AcHS in P4/nmm; r²SCAN; volume: 20 Å³ per atom
FeBe5 in F-43m; r²SCAN; volume: 8 Å³ per atom
Cu2BrCl in P-4m2; r2SCAN+rVV10; volume: 20 Å³ per atom
NaGd2CuS4 in Cmcm; PBE; volume: 22 Å³ per atom
Li5P in P-3m1; r²SCAN; volume: 14 Å³ per atom
InTaS2 in P-6m2; r2SCAN+rVV10; volume: 20 Å³ per atom
ScGa2AlN4 in Cmmm; rSCAN; volume: 10 Å³ per atom
rhombohedral BaTiO3 in R3m, +0.5% biaxial strain in the (0001) plane; PET-OMAD-S+D3(BJ) (machine-learned potential); volume: 13 Å³ per atom [experimental value: unstrained BaTiO3 (R3m): volume 12.84 Å³/atom (diffraction)]